{"formula": "HgH4C3NCl2 (P-1, 22 atoms per cell, 100 K, diffraction)", "source": "experimental", "unit cell volume": "307 Å³, or 13.95 Å³ per atom"}